Simulation summary

| formula | symmetry | case | functional | remark | result | measured |
|---|---|---|---|---|---|---|
| monoclinic Ba2La2O2Se2S | C2/m | - | SevenNet-0 (machine-learned potential) | - | Voigt–Reuss–Hill shear modulus 17.34 GPa; VRH-averaged elastic modulus E 44.67 GPa; frequency of the highest optical mode at Γ in the computed cell 509.1 cm-1; mixing energy relative to Ba2La2O2S3 and Ba2La2O2Se3 in the C2/m structure -11.13 meV per atom; Poisson's ratio (Voigt–Reuss–Hill average) 0.288; longitudinal sound velocity vl (polycrystalline) 3.356 km s⁻¹ | - |
| monoclinic Zr3GeO8 | C2/m | - | rigid-ion Morse (force field) | - | Voigt–Reuss–Hill shear modulus 123.2 GPa; VRH-averaged elastic modulus E 319.6 GPa; Poisson's ratio (Voigt–Reuss–Hill average) 0.297; longitudinal sound velocity vl (polycrystalline) 8.798 km s⁻¹; shear sound speed (polycrystalline) 4.727 km s⁻¹; elastic-constant Debye temperature TD 688.2 K | - |
| monoclinic CsK3Au2Bi2 | Pm | - | Hartree-Fock | - | Voigt–Reuss–Hill shear modulus 4.75 GPa; VRH-averaged elastic modulus E 12.65 GPa; frequency of the highest optical mode at Γ in the computed cell 138.3 cm-1; mixing energy relative to Cs2AuBi and K2AuBi in the Cmcm structure 14.16 meV per atom; Poisson's ratio (Voigt–Reuss–Hill average) 0.332; longitudinal sound velocity vl (polycrystalline) 1.941 km s⁻¹ | - |
| orthorhombic La4RhAg3 | Pmm2 | - | PET-MAD-S 1.6 (machine-learned potential) | - | Voigt–Reuss–Hill shear modulus 13.42 GPa; VRH-averaged elastic modulus E 36.98 GPa; Poisson's ratio (Voigt–Reuss–Hill average) 0.377; longitudinal sound velocity vl (polycrystalline) 3.022 km s⁻¹; shear sound speed (polycrystalline) 1.341 km s⁻¹; elastic-constant Debye temperature TD 149.6 K | - |
| Ti2NiAu | P4mm | - | SevenNet-0 (machine-learned potential) | - | Voigt–Reuss–Hill shear modulus 24.43 GPa; VRH-averaged elastic modulus E 69.35 GPa; elastic stiffness coefficient c11 146.3 GPa; elastic stiffness coefficient c12 141.0 GPa; elastic stiffness coefficient c13 124.3 GPa; elastic stiffness coefficient c33 240.8 GPa | - |
| hexagonal VFeGaC | P63mc | - | MACE-MPA-0 (machine-learned potential) | - | Voigt–Reuss–Hill shear modulus 65.66 GPa; VRH-averaged elastic modulus E 172.3 GPa; elastic stiffness coefficient c11 243.4 GPa; elastic stiffness coefficient c12 110.6 GPa; elastic stiffness coefficient c13 117.6 GPa; elastic stiffness coefficient c33 200.5 GPa | - |
| cubic Ti6Al2N | Fm-3m | - | MACE-MPA-0 (machine-learned potential) | - | Voigt–Reuss–Hill shear modulus 49.11 GPa; VRH-averaged elastic modulus E 132.2 GPa; elastic stiffness coefficient c11 164.9 GPa; elastic stiffness coefficient c12 131.9 GPa; elastic stiffness coefficient c44 97.81 GPa; Poisson's ratio (Voigt–Reuss–Hill average) 0.346 | - |
| Cu3Sc2InO6 | C2/m | - | optPBE-vdW | - | Voigt–Reuss–Hill shear modulus 39.80 GPa; VRH-averaged elastic modulus E 108.2 GPa; mixing energy relative to CuInO2 and CuScO2 in the R-3m structure 20.17 meV per atom; Poisson's ratio (Voigt–Reuss–Hill average) 0.359; longitudinal sound velocity vl (polycrystalline) 6.014 km s⁻¹; shear sound speed (polycrystalline) 2.820 km s⁻¹ | - |
| orthorhombic Pt3Ir2Al | Cmmm | - | SevenNet-0 (machine-learned potential) | - | Voigt–Reuss–Hill shear modulus 50.54 GPa; VRH-averaged elastic modulus E 142.2 GPa; Poisson's ratio (Voigt–Reuss–Hill average) 0.406; longitudinal sound velocity vl (polycrystalline) 4.146 km s⁻¹; shear sound speed (polycrystalline) 1.646 km s⁻¹; elastic-constant Debye temperature TD 226.2 K | - |
| LiHg2AlSe4 | I-42m | - | PET-OMat-S (machine-learned potential) | - | Voigt–Reuss–Hill shear modulus 15.93 GPa; VRH-averaged elastic modulus E 41.91 GPa; elastic stiffness coefficient c11 52.22 GPa; elastic stiffness coefficient c12 29.54 GPa; elastic stiffness coefficient c13 32.04 GPa; elastic stiffness coefficient c33 48.77 GPa | - |
| rhombohedral ZnAlPS | R3m | - | PET-OMAD-S (machine-learned potential) | - | Voigt–Reuss–Hill shear modulus 39.58 GPa; VRH-averaged elastic modulus E 101.6 GPa; elastic stiffness coefficient c11 137.4 GPa; elastic stiffness coefficient c12 51.10 GPa; elastic stiffness coefficient c13 43.51 GPa; elastic stiffness coefficient c33 151.6 GPa | - |
| Pd7Ge | Fm-3m | - | PET-OMAD-S (machine-learned potential) | - | Voigt–Reuss–Hill shear modulus 39.35 GPa; VRH-averaged elastic modulus E 110.2 GPa; elastic stiffness coefficient c11 207.6 GPa; elastic stiffness coefficient c12 170.8 GPa; elastic stiffness coefficient c44 65.08 GPa; Poisson's ratio (Voigt–Reuss–Hill average) 0.400 | - |
| monoclinic BaLi2SiTe3Se | Cm | - | SevenNet-l3i5 (machine-learned potential) | - | Voigt–Reuss–Hill shear modulus 10.90 GPa; VRH-averaged elastic modulus E 28.86 GPa; Poisson's ratio (Voigt–Reuss–Hill average) 0.323; longitudinal sound velocity vl (polycrystalline) 3.099 km s⁻¹; shear sound speed (polycrystalline) 1.583 km s⁻¹; elastic-constant Debye temperature TD 168.8 K | - |
| cubic MgZrCo4 | F-43m | - | EAM (force field) | - | Voigt–Reuss–Hill shear modulus 59.59 GPa; VRH-averaged elastic modulus E 158.8 GPa; elastic stiffness coefficient c11 220.6 GPa; elastic stiffness coefficient c12 126.5 GPa; elastic stiffness coefficient c44 69.75 GPa; Poisson's ratio (Voigt–Reuss–Hill average) 0.332 | - |
| tetragonal HfZr2Ag3 | I4/mmm | - | PET-OMAD-S (machine-learned potential) | - | Voigt–Reuss–Hill shear modulus 32.79 GPa; VRH-averaged elastic modulus E 89.39 GPa; elastic stiffness coefficient c11 138.0 GPa; elastic stiffness coefficient c12 77.45 GPa; elastic stiffness coefficient c13 102.1 GPa; elastic stiffness coefficient c33 155.8 GPa | - |
| Cu2AlGaO4 | P2/c | 2 + 2 superlattice | SevenNet-l3i5 (machine-learned potential) | - | Voigt–Reuss–Hill shear modulus 62.25 GPa; VRH-averaged elastic modulus E 165.1 GPa; Poisson's ratio (Voigt–Reuss–Hill average) 0.326; longitudinal sound velocity vl (polycrystalline) 6.588 km s⁻¹; shear sound speed (polycrystalline) 3.349 km s⁻¹; elastic-constant Debye temperature TD 506.1 K | - |
| tetragonal Sc2TaTi3Fe6 | I4mm | - | PET-OMat-S (machine-learned potential) | - | Voigt–Reuss–Hill shear modulus 81.21 GPa; VRH-averaged elastic modulus E 208.8 GPa; frequency of the highest optical mode at Γ in the computed cell 342.0 cm-1; mixing energy relative to ScTi2Fe3 and ScTa2Fe3 in the P4/mmm structure -15.13 meV per atom; Poisson's ratio (Voigt–Reuss–Hill average) 0.286; longitudinal sound velocity vl (polycrystalline) 6.004 km s⁻¹ | - |
| B1 ZnO | - | - | DFT-LDA | - | Voigt–Reuss–Hill shear modulus 92.03 GPa; VRH-averaged elastic modulus E 242.2 GPa; elastic stiffness coefficient c11 332.9 GPa; elastic stiffness coefficient c12 161.8 GPa; elastic stiffness coefficient c44 96.61 GPa | ZnO (wurtzite, P63mc): Young's modulus 124 GPa; ZnO (zincite, P63mc): shear modulus 46.8 GPa (single crystal, 298 K) |
| tetragonal Mn5Fe2Ni7 | P4/mmm | - | SevenNet-l3i5 (machine-learned potential) | doubtful: the cell is unstable against strain in DFT | Voigt–Reuss–Hill shear modulus 53.95 GPa; VRH-averaged elastic modulus E 147.6 GPa; elastic stiffness coefficient c11 203.1 GPa; elastic stiffness coefficient c12 180.3 GPa; elastic stiffness coefficient c13 170.2 GPa; elastic stiffness coefficient c33 222.7 GPa | - |
| akimotoite (MgSiO3) | R-3 | - | PET-OMAD-S (machine-learned potential) | - | Voigt–Reuss–Hill shear modulus 124.8 GPa; VRH-averaged elastic modulus E 308.9 GPa; elastic stiffness coefficient c11 427.2 GPa; elastic stiffness coefficient c12 142.1 GPa; elastic stiffness coefficient c13 76.78 GPa; elastic stiffness coefficient c33 346.6 GPa | shear modulus 130 GPa (Brillouin scattering), C11 472 GPa (ilmenite, single crystal), C12 168 GPa (ilmenite, single crystal), C13 70 GPa (ilmenite structure, 298 K), C33 382 GPa (ilmenite, single crystal); MgSiO3 (phase not stated): Young's modulus 90 GPa (ceramic) |
| tetragonal Ca4Au3Sb | I4/mmm | - | PET-MAD-S 1.6 (machine-learned potential) | - | Voigt–Reuss–Hill shear modulus 26.06 GPa; VRH-averaged elastic modulus E 66.10 GPa; elastic stiffness coefficient c11 80.59 GPa; elastic stiffness coefficient c12 30.09 GPa; elastic stiffness coefficient c13 31.32 GPa; elastic stiffness coefficient c33 81.39 GPa | - |
| tetragonal GdZnSn2 | P4/nmm | - | MACE-MPA-0 (machine-learned potential) | - | Voigt–Reuss–Hill shear modulus 35.45 GPa; VRH-averaged elastic modulus E 90.16 GPa; elastic stiffness coefficient c11 109.5 GPa; elastic stiffness coefficient c12 43.53 GPa; elastic stiffness coefficient c13 46.38 GPa; elastic stiffness coefficient c33 100.7 GPa | - |
| NbMo2SiC4 | P3m1 | P3m1 order with 30% unlike pairs | PET-OMat-S (machine-learned potential) | - | Voigt–Reuss–Hill shear modulus 47.01 GPa; VRH-averaged elastic modulus E 130.7 GPa; elastic stiffness coefficient c11 261.5 GPa; elastic stiffness coefficient c12 133.9 GPa; elastic stiffness coefficient c13 163.3 GPa; elastic stiffness coefficient c33 379.7 GPa | - |
| tetragonal Sr2TeH2 | I4/mmm | - | PET-OMAD-S+D3(BJ) (machine-learned potential) | - | Voigt–Reuss–Hill shear modulus 40.42 GPa; VRH-averaged elastic modulus E 90.79 GPa; elastic stiffness coefficient c11 144.1 GPa; elastic stiffness coefficient c12 -8.11 GPa; elastic stiffness coefficient c13 -9.95 GPa; elastic stiffness coefficient c33 129.7 GPa | - |
| rhombohedral AgYTe2 | R3m | - | vdW-DF-cx | - | Voigt–Reuss–Hill shear modulus 6.96 GPa; VRH-averaged elastic modulus E 19.50 GPa; elastic stiffness coefficient c11 45.67 GPa; elastic stiffness coefficient c12 32.87 GPa; elastic stiffness coefficient c13 23.63 GPa | - |
| orthorhombic Ca3ZnO4 | Cmmm | - | MACE-MPA-0 (machine-learned potential) | - | Voigt–Reuss–Hill shear modulus 48.34 GPa; VRH-averaged elastic modulus E 126.6 GPa; Poisson's ratio (Voigt–Reuss–Hill average) 0.309; longitudinal sound velocity vl (polycrystalline) 6.660 km s⁻¹; shear sound speed (polycrystalline) 3.501 km s⁻¹; elastic-constant Debye temperature TD 494.0 K | - |
| Zr2Fe8SiGe3 | Amm2 | - | MACE-MPA-0 (machine-learned potential) | - | Voigt–Reuss–Hill shear modulus 45.73 GPa; VRH-averaged elastic modulus E 125.3 GPa; frequency of the highest optical mode at Γ in the computed cell 359.7 cm-1; mixing energy relative to ZrFe4Si2 and ZrFe4Ge2 in the P42/mnm structure 2.385 meV per atom; Poisson's ratio (Voigt–Reuss–Hill average) 0.370; longitudinal sound velocity vl (polycrystalline) 5.352 km s⁻¹ | - |
| triclinic MgHgPb2As3P | P1 | - | DFT (PBEsol) | - | Voigt–Reuss–Hill shear modulus 18.62 GPa; VRH-averaged elastic modulus E 49.53 GPa; Poisson's ratio (Voigt–Reuss–Hill average) 0.330; longitudinal sound velocity vl (polycrystalline) 3.357 km s⁻¹; shear sound speed (polycrystalline) 1.690 km s⁻¹; elastic-constant Debye temperature TD 184.7 K | - |
| monoclinic Hf3Ti2TaN6 | C2/m | - | PET-MAD-S 1.6 (machine-learned potential) | - | Voigt–Reuss–Hill shear modulus 126.4 GPa; VRH-averaged elastic modulus E 322.3 GPa; Poisson's ratio (Voigt–Reuss–Hill average) 0.275; longitudinal sound velocity vl (polycrystalline) 5.947 km s⁻¹; shear sound speed (polycrystalline) 3.313 km s⁻¹; elastic-constant Debye temperature TD 497.3 K | - |
| cubic MgTiIrAl | F-43m | - | DFT-LDA | - | Voigt–Reuss–Hill shear modulus 79.58 GPa; VRH-averaged elastic modulus E 206.4 GPa; elastic stiffness coefficient c11 220.5 GPa; elastic stiffness coefficient c12 143.6 GPa; elastic stiffness coefficient c44 129.0 GPa | - |
| tetragonal TaTiCrRu | P4mm | - | MACE-MPA-0 (machine-learned potential) | - | Voigt–Reuss–Hill shear modulus 99.74 GPa; VRH-averaged elastic modulus E 258.5 GPa; elastic stiffness coefficient c11 416.9 GPa; elastic stiffness coefficient c12 112.0 GPa; elastic stiffness coefficient c13 108.5 GPa; elastic stiffness coefficient c33 407.4 GPa | - |
| tetragonal MnFeCo2 | P4/mmm | - | MEAM (force field) | - | Voigt–Reuss–Hill shear modulus 60.84 GPa; VRH-averaged elastic modulus E 165.6 GPa; elastic stiffness coefficient c11 332.6 GPa; elastic stiffness coefficient c12 73.89 GPa; elastic stiffness coefficient c13 187.8 GPa; elastic stiffness coefficient c33 219.1 GPa | - |